Simulation summary

formula & symmetry & method & volume per atom [Å³ per atom] & experiment \\
\hline
BaSr3Bi2O & Immm & r²SCAN+rVV10 & 32.9 & - \\
fct CoPt & - & DFT-r2SCAN & 13.3 & volume = 13.34 Å³/atom (diffraction) \\